First-principles data

1. Y2SbO4(AsO4) (space group P2/c): r²SCAN volume per atom 12.2 Å^3/atom
2. Bi7Ba10Sb3O30 (space group P-1), hydrogen interstitial, under the most favorable growth conditions for the defect: r²SCAN with HSE06 band edges (remark: further charges may be stable) E_f(q = -1, E_F = E_VBM) 2.29 eV
3. Mn3Co3Si2 (space group R3m), (11-20) surface, 7.9 Å film: GGA-PBEsol (remark: doubtful: the cells may be in different spin or electronic states, so their differences needn't come from the stated change) E_surf 2.48 J/m^2
4. Tl2CO3 (space group C2/m), holes: HSE06 + spin-orbit coupling max. power factor/τ (T = 300 K) 20 ×10¹⁰ W/(m K² s), max. power factor/τ (T = 600 K) 43 ×10¹⁰ W/(m K² s), max. power factor/τ (T = 900 K) 60 ×10¹⁰ W/(m K² s)
5. AlCdGd3S7 (space group P63), at a temperature of 600 K: r²SCAN κ_L 0.84 W/m·K, lattice thermal conductivity κ_pure of isotopically pure material 0.85 W/m·K, κ_ph with boundary scattering for 100 nm grains 0.74 W/m·K, lattice thermal diffusivity (D_lat) 0.45 mm²/s, volumetric specific heat at constant volume 1.86 MJ/(m³ K), heat-capacity-weighted mean anharmonic linewidth relative to frequency (%) 5.8
6. Co4LaSr3O12 (space group Pm): r²SCAN+U Néel point 4.9 K, T_ord (mean field) 22 K, θ_CW 3.9 K
7. NiInF6 (space group R-3), under uniaxial strain of -1.5% in the [0001] direction: r²SCAN magnetic moment 0.38 μ_B/atom
8. CdZnO2 (space group R3m): r²SCAN B/G ratio 5.07, longitudinal wave velocity 4.93 km/s, v_t 1.95 km/s, mean sound speed 2.21 km/s, θ_D 273 K, κ_min 0.85 W/m·K
9. NaF (100) (Fm-3m) with a PbSe (100) (Fm-3m) overlayer: r²SCAN+rVV10 work of interfacial separation 0.306 J/m^2, shortest interfacial contact distance 2.98 Å, interface dipole barrier 0.715 eV
10. In4Te3Se (space group P2/c): r²SCAN+rVV10 5s-projected electron count per In site in the occupied bands 1.4, In 5s-band center vs. E_F (occupied states) -4.80 eV, 5p-projected electron count per In site in the occupied bands 1.5, 5s-projected electron count per Te site in the occupied bands 1.7, Te 5s-band center vs. E_F (occupied states) -11.73 eV, 5p-projected electron count per Te site in the occupied bands 4.2
11. Ag2Sr2Ge (space group C2/c): r²SCAN G-modulus 18.6 GPa, Young's modulus 49.2 GPa, Poisson ratio 0.32, ρ 5.97 g/cm^3, hydrostatic bulk modulus 46.4 GPa, universal anisotropy index (5G_V/G_R + K_V/K_R − 6) 0.74
12. Cr7Mo (space group R-3m): r²SCAN magnetic moment 0.00 μ_B/atom
13. PrSr2SbO6 (space group P21/c): HSE (remark: 4f levels left out) calculated energy gap 5.47 eV
14. In3IrRh2Mg3 (space group P-62m): r²SCAN main component V_zz of the EFG tensor at Mg -1.55 ×10²¹ V/m², EFG asymmetry parameter η at the Mg site 0.06, absolute value of eQV_zz/h at the magnesium nucleus 7.48 MHz, Mg NQR frequency ν_NQR (highest line) 2.24 MHz, main component V_zz of the EFG tensor at In 7.06 ×10²¹ V/m², EFG asymmetry parameter η at the In site 0.90
15. Zn3Pt12Pd (space group P4/mmm): r²SCAN unscreened Drude ħω_p 4.90 eV, minimum Drude plasma frequency over polarization directions 4.68 eV, plasmonic quality factor −ε_1/ε_2 at 633 nm 0.74, solar absorptance of an opaque sample 27 %, T_lum (film thickness 10 nm) 21 %, bandwidth of hyperbolic dispersion 0.00 eV
16. Immm Nb3B4(001) on F-43m AlSb(110): r²SCAN+rVV10 with HSE06 band edges (remark: this method failed a lab check: a barrier's change between two metals on one substrate) n-SBH 1.01 eV, p-SBH 0.540 eV
17. FeNiBaF7 (space group Cc): r²SCAN+U shifted to the HSE06 gap direct-transition absorption onset at α = 1 × 10⁴ cm⁻¹ 3.63 eV, calculated energy difference ΔE (absorption onset minus band gap) 0.03 eV, direct-transition absorption onset at α = 10 × 10⁴ cm⁻¹ 5.79 eV, α at 589 nm (direct transitions only) 0.00 per μm, limiting efficiency of a 0.5-micrometre-thick solar cell based on the direct absorption spectrum 0.6 %
18. Ag3PO4 (space group P-3m1), +1% uniaxial strain along [11-20]: PET-OMAD-S (machine-learned potential) volume per atom 13.5 Å^3/atom; vs experiment: unstrained Ag3PO4 (P-43n): volume = 13.68 Å³/atom (diffraction)
19. NiAsSe (space group Pca21): r²SCAN absolute value of eQV_zz/h at the arsenic nucleus 138 MHz, As NQR frequency ν_NQR (highest line) 69.2 MHz, main component V_zz of the EFG tensor at Se 12.2 ×10²¹ V/m², EFG asymmetry parameter η at the Se site 0.21
20. ZrCu2Li2Se4 (space group C2/m): r²SCAN + spin-orbit coupling electronic band gap at the r2SCAN+SOC level 0.07 eV
21. AgGaTe0.5S1.5 (space group I-42d), random alloy: r²SCAN+rVV10 ⟨d_NN(Ag–Te)⟩ 2.77 Å, ⟨d_NN(Ag–S)⟩ 2.56 Å, ⟨d_NN(Ga–Te)⟩ 2.58 Å, ⟨d_NN(Ga–S)⟩ 2.30 Å
22. HfAuAl (space group P-6m2), (11-20) surface, 11.0 Å film: MS1 E_surf 1.84 J/m^2
23. HgPb2Sn2Te5 (space group Cm): SCAN+rVV10 calculated energy gap 0.00 eV
24. MgBaSe2 (space group P63/mmc): MACE-MPA-0 (machine-learned potential) G_VRH 20.72 GPa, Young's modulus (Voigt–Reuss–Hill average) 54.44 GPa, elastic stiffness c11 72.33 GPa, elastic stiffness c12 43.80 GPa, elastic stiffness c13 28.94 GPa, elastic stiffness c33 91.22 GPa